{"formula": "Sr₄SbNTe", "sg": "No. 63", "xc": "r2SCAN+rVV10 and r2SCAN", "electron polaron coupling constant α": 1.22, "polaron binding energy for electrons [meV]": 35, "polaronic electron mass [m_0]": 0.39, "Fröhlich polaron coupling constant for holes": 1.50, "binding energy E_pol of a hole polaron [meV]": 43, "hole-polaron mass m_pol [m_0]": 0.66}
{"formula": "Hf2Ni2Rh4B", "sg": "I4/mmm", "xc": "r2SCAN", "calculated density [g/cm3]": 12.30, "energy relative to competing phases [meV atom⁻¹]": -30, "cohesive energy of the solid [eV/atom]": 6.37, "density of states at the Fermi level [per eV per atom]": 0.54}
{"formula": "Ta₅Ge₃(101)/trigonal SiO₂(10-10)", "xc": "r2SCAN+rVV10 with HSE06 band edges", "remark": "this method failed a lab check: a barrier's change between two metals on one substrate", "Schottky barrier height for electrons [eV]": 3.38, "Schottky barrier height for holes [eV]": 4.48}
{"formula": "GaHg₂AgS₄", "sg": "No. 121", "xc": "r2SCAN+rVV10", "surface energy γ of the (001) face with its energetically favored termination [J/m²]": 0.306}
{"formula": "Lu₂MgN", "sg": "No. 194", "xc": "PBEsol", "D(E) averaged from about 0.2 eV below to about 0.2 eV above E_F [states/eV per atom]": 0.926}
{"formula": "C₇H₆FNO", "sg": "No. 14", "xc": "r2SCAN+rVV10", "magnitude of the N quadrupole coupling constant [MHz]": 2.86, "highest N NQR frequency [MHz]": 2.41, "V_zz at the F nucleus [×10²¹ V/m²]": 27.2, "F-site field-gradient asymmetry parameter": 0.20}
{"formula": "zinc-blende indium(III) nitride", "xc": "GFN1-xTB (tight binding)", "V/N [Å3/atom]": 17, "expt.": "InN (P63mc): volume 15.39 Å³/atom (diffraction)"}
{"formula": "Hf2TiIn", "sg": "P4/mmm", "xc": "r2SCAN", "worst-axis ρ_0λ [×10⁻¹⁶ Ω m²]": 49.2}